Simulation summary

crystal & symmetry & case & method & result & observed \\
\hline
RbKCu4Si2 & R-3m & - & DFT-PBEsol & phonon-limited resistivity along the most conductive direction at 300 K 12.17 μΩ cm; resistivity anisotropy ρ$_{max}$/ρ$_{min}$ 78.20; phonon contribution to the electrical resistivity at 77 K (Ziman formula) 3.49 μΩ cm; temperature coefficient of resistivity (TCR) due to electron-phonon scattering at 300 K 0.35 % per K; τ$_{Drude}$(300 K) 10.2 fs; plasma frequency (PBEsol) 5.14 eV & - \\
MoSBr & F-43m & - & DFT-r2SCAN & cell volume per atom 21.0 A^3/atom & - \\
K$_{3}$NaHfTe$_{4}$ & Pnma & - & an independent-particle absorption spectrum (r2SCAN+rVV10, shifted to HSE06's gap) & Δn(589 nm) 0.037; n at 589 nm 2.37; theoretical offset of the absorption edge above E$_{g}$ 0.02 eV & - \\
K$_{2}$PtAs$_{2}$ & Cmcm & - & r2SCAN+rVV10 & mass density 5.15 g/cc; energy above the convex hull of competing phases 8 meV atom⁻¹; cohesive energy E$_{c}$ 3.41 eV/atom & - \\
LiAlSi$_{3}$O$_{8}$ & C2 & - & DFT-r2SCAN & net magnetic moment μ 0.00 μB/atom & - \\
SbAs$_{2}$ & P$\bar{3}$m1 & - & DFT-r2SCAN & mass density 5.95 g/cc; cohesive energy E$_{c}$ 2.68 eV/atom; density of states at the Fermi energy 0.111 per eV per atom & - \\
HfV$_{2}$Ga$_{4}$ & I4/mmm & - & DFT-r2SCAN & elastic shear modulus 97 GPa; modulus of elasticity 238 GPa & - \\
La$_{3}$SnCN & P4mm & - & DFT-r2SCAN & formation enthalpy -0.83 eV/atom & - \\
Cs$_{2}$TeS$_{2}$ & Cmc2$_{1}$ & start: r²SCAN & GW (G₀W₀@r2SCAN) & theoretical energy gap 2.76 eV & - \\
RbNdSe$_{2}$ & R$\bar{3}$m & - & DFT-PBE & mass density 4.83 g/cc & - \\
AlBAs2 & P-4m2 & - & PET-OMat-S (machine-learned potential) & lattice thermal conductivity at 300 K, averaged over x, y and z 75.77 W m⁻¹ K⁻¹; lattice thermal conductivity perpendicular to the c axis at 300 K 79.19 W m⁻¹ K⁻¹; lattice contribution to the c-axis thermal conductivity at 300 K 68.92 W m⁻¹ K⁻¹; κ$_{l}$,avg (300 K, no isotope scattering) 76.75 W m⁻¹ K⁻¹ & - \\
pyrargyrite Ag$_{3}$SbS$_{3}$ & - & - & DFT-r2SCAN & cell volume per atom 22.8 A^3/atom & volume = 21.91 Å³/atom (diffraction) \\